Calculated properties

- trigonal silver beryllium aluminum sulfide AgBe3AlS5 in P31m: DD-r2SCANH with spin-orbit coupling DD-r²SCANH E_g(min. direct) − E_g(fundamental) 0.12 eV
- rock-salt lead monotelluride: LDA modulus of rigidity (Hill average) 31.23 GPa, Young's modulus (Voigt–Reuss–Hill average) 77.24 GPa, elastic stiffness constant C11 138.7 GPa, elastic stiffness constant C12 3.95 GPa, elastic stiffness constant C44 17.58 GPa; vs lab value: shear modulus 21.1 GPa (rock salt, ultrasonic sound velocity), Young's modulus 54.1 GPa (300 K, ultrasonic pulse-echo), C11 107.95 GPa (altaite, 298 K), C12 7.7 GPa (altaite, 298 K), C44 14.89 GPa (10 K, measured by Houston et al.)
- orthorhombic CdSbS2Cl in Pnma: r2SCAN V/N 24 Å³ per atom; vs lab value: volume 23.80 Å³/atom (293 K, diffraction)
- Ba2SnPbTi4O12 in Amm2: PBEsol (remark: doubtful: it includes the strain energy of another functional's geometry) formation energy per atom -2.8 eV atom⁻¹
- monoclinic strontium cadmium arsenide Sr2Cd2As3 in C2/m: r2SCAN+rVV10 net magnetization 0.0 μB per atom
- cubic sodium ruthenium zinc hydride Na2RuZnH6 in Fm-3m: r2SCAN density 4.06 g cm⁻³, E_coh 2.58 eV atom⁻¹
- triclinic S2O3Cl4 in P-1: r2SCAN+D4 density 2.09 g cm⁻³, signed distance to the hull of all other phases (positive above) 106 meV/atom
- monoclinic beryllium aluminum vanadium oxide BeAlVO4 in C2/m: PBE calculated band-gap energy 0.0 eV
- EuZnSbF in P4/nmm: r2SCAN+rVV10 density 7.15 g cm⁻³, signed distance to the hull of all other phases (positive above) -6 meV/atom, E_coh 3.88 eV atom⁻¹
- rhombohedral Sn2TiS3Se3 in R3, free-standing 2D crystal, layer number N = 1: r2SCAN+D3(BJ) cleaving energy 0.3 J/m2
- chalcopyrite lithium gallium ditelluride in I-42d: PBEsol harmonic average of the effective mass of holes over crystal directions 0.332 m₀, modulus of rigidity (Hill average) 12.40 GPa, Young's modulus (Voigt–Reuss–Hill average) 32.63 GPa, elastic stiffness constant C11 40.62 GPa, elastic stiffness constant C12 20.05 GPa
- zinc-blende BeSe in F-43m: PBEsol direction-averaged lattice contribution to the thermal conductivity at 300 K 109.9 W/mK, κ_l,avg (300 K, no isotope scattering) 263.1 W/mK
- Na2CuP in Cmcm: r2SCAN V/N 19 Å³ per atom; vs lab value: volume 20.05 Å³/atom (diffraction)
- KI in Fm-3m, at 1 GPa: PBEsol V/N 40 Å³ per atom; vs lab value: KI (Fm-3m) at ambient pressure: volume 43.78 Å³/atom (diffraction)
- cubic Mo-Ag compound Mo3Ag in Pm-3n: PBEsol Poisson's ratio (Hill) 0.374, aggregate compressional wave velocity V_P 5.628 km/s, polycrystalline shear wave velocity 2.521 km/s, Θ_D (elastic) 339.8 K
- orthorhombic Zn3H2Cl4 in Fdd2: r2SCAN density 2.54 g cm⁻³, signed distance to the hull of all other phases (positive above) 26 meV/atom, E_coh 2.48 eV atom⁻¹